Computed values

## SnSi₅C₆ (P3m1)
PBEsol results
volume per atom: 11 Å³ per atom

## Pb₃SnI₂Br₆ (C2/m)
r²SCAN+rVV10 results
volume per atom: 38 Å³ per atom

## barium titanium sulfide (Pna2₁)
r²SCAN+rVV10 results
volume per atom: 23 Å³ per atom
observed: BaTiS3 (P63/mmc): volume 22.92 Å³/atom (diffraction)

## NiPdAu₂O₄ (C2/m)
r²SCAN+U results
volume per atom: 12 Å³ per atom

## Zr₂S₅ (P2₁/m)
r²SCAN+rVV10 results
volume per atom: 22 Å³ per atom

## KSmP₄O₁₂ (C2/c)
r2SCAN results
volume per atom: 13 Å³ per atom
observed: volume 13.39 Å³/atom (diffraction)

## Ti₆CBi (R3̄m)
r2SCAN results
volume per atom: 17 Å³ per atom

## Ca₃Pt (Pnma)
r2SCAN results
volume per atom: 30 Å³ per atom

## Ba₂CuAg (R3m)
r²SCAN+rVV10 results
volume per atom: 38 Å³ per atom

## CaIr₂Sn₇ (I4/mmm)
r2SCAN results
volume per atom: 23 Å³ per atom

## EuGa₂Se₄ (Fddd)
BLYP results
volume per atom: 29 Å³ per atom
observed: volume 26.18 Å³/atom (diffraction)

## WCo₂Ni (I4/mmm)
HSE06 results
volume per atom: 11 Å³ per atom

## CaMg4 (I4/m)
r2SCAN results
volume per atom: 26 Å³ per atom

## CaVSi₄O₁₀ (P4/ncc)
r²SCAN+U results
volume per atom: 13 Å³ per atom

## zinc silicate-V (Imma), +3% biaxial strain in the (001) plane
PBEsol results
volume per atom: 10 Å³ per atom
observed: unstrained Zn2SiO4 (Imma): volume 9.90 Å³/atom (diffraction)

## Sm₃IrO₇ (Pm)
r2SCAN results
volume per atom: 14 Å³ per atom

## In₂Ga₂N₃As (Pmm2), +3.6% biaxial strain in the (010) plane
HSE06 results
volume per atom: 17 Å³ per atom

## Rb₂PdF₃I (Amm2)
PBEsol results
volume per atom: 23 Å³ per atom

## K2TiI2Cl4 (I4/mmm)
r²SCAN+rVV10 results
volume per atom: 30 Å³ per atom

## C₁₀H₆Br₂AgAt₄N₂ (P1̄), at 1 GPa
rVV10 results
volume per atom: 18 Å³ per atom

## B19 nitinol (Pmma)
HSE06 results
volume per atom: 13 Å³ per atom
observed: TiNi (P21/m): volume 13.69 Å³/atom (diffraction)

## inverse perovskite La₃InN
PBEsol results
volume per atom: 26 Å³ per atom
observed: volume 26.96 Å³/atom (diffraction)

## Hf2ZrTiSi4 (Pm)
PBEsol results
volume per atom: 16 Å³ per atom

## CaWB₃ (P2₁/m)
r2SCAN results
volume per atom: 11 Å³ per atom